Laboratory data

## H5C6I2N (P212121, 56 atoms per cell, 200 K, diffraction)
Lab-measured results
unit cell volume: 816 Å³

## GdCrO4 (I41/a, Z = 4, X-ray powder diffraction)
Lab-measured results
unit cell volume: 292 Å³

## GdCo2 (Fd-3m, Z = 8, as prepared, not degassed, possible hydrogen contamination)
Lab-measured results
unit cell volume: 383 Å³

## C10H8BrNO3 (P21, Z = 2, 100 K, diffraction)
Lab-measured results
unit cell volume: 489 Å³

## UNb2O7 (Cmcm, Z = 4, diffraction)
Lab-measured results
unit cell volume: 518 Å³

## KB5H2O9 (P21/c, Z = 4, 100 K, diffraction)
Lab-measured results
unit cell volume: 741 Å³

## BaTe (cF8, Fm-3m, 8 atoms per cell)
Lab-measured results
unit cell volume: 343 Å³

## Cs3MnCl5 (I4/mcm, 36 atoms per cell, single crystal, 298 K, single-crystal X-ray diffraction)
Lab-measured results
unit cell volume: 1250 Å³

## Ag3PO4 (P-43n, 16 atoms per cell)
Lab-measured results
unit cell volume: 217 Å³

## Gd3Sc2Ga3O12 (garnet, Ia-3d, Z = 8, single crystal)
Lab-measured results
unit cell volume: 1980 Å³

## CsCrCl3 (hexagonal, CsNiCl3 type, P63/mmc, Z = 2)
Lab-measured results
unit cell volume: 283 Å³

## C6H3O4N2Cl (P212121, Z = 4, 150 K, diffraction)
Lab-measured results
unit cell volume: 777 Å³